{"formula": "Fe2P (P-62m, 9 atoms per cell, 85 K, diffraction)", "source": "experimental", "cell volume [Å³]": 102.8}
{"formula": "C8H4MnO4 (P2/c, Z = 2, 296 K, diffraction)", "source": "experimental", "cell volume [Å³]": 362.6}
{"formula": "Li12Mg3Si4 (I-43d, Z = 4, diffraction)", "source": "experimental", "cell volume [Å³]": 1221}
{"formula": "NiSe2 (Pa-3, 12 atoms per cell, diffraction)", "source": "experimental", "cell volume [Å³]": 212}
{"formula": "CaTe (Fm-3m, Z = 4, powder, X-ray diffraction)", "source": "experimental", "cell volume [Å³]": 257.6}
{"formula": "CdS (F-43m, Z = 4, X-ray diffraction)", "source": "experimental", "cell volume [Å³]": 198.7}
{"formula": "Nb5Si3 (hexagonal, P63/mcm, 16 atoms per cell, stabilized by carbon, nitrogen and boron)", "source": "experimental", "cell volume [Å³]": 256.6}
{"formula": "C (graphite, P63/mmc, 4 atoms per cell, 288 K, X-ray diffraction)", "source": "experimental", "cell volume [Å³]": 35.19}
{"formula": "NdP (NaCl type, Fm-3m, Z = 4)", "source": "experimental", "cell volume [Å³]": 199}
{"formula": "RhGe (P213, 8 atoms per cell, 295 K, powder X-ray diffraction)", "source": "experimental", "cell volume [Å³]": 114.7}
{"formula": "PrPH5CO7 (P-1, Z = 2, 296 K, diffraction)", "source": "experimental", "cell volume [Å³]": 341.9}
{"formula": "C4H4FO2 (P-1, Z = 2, 301 K, diffraction)", "source": "experimental", "cell volume [Å³]": 218.1}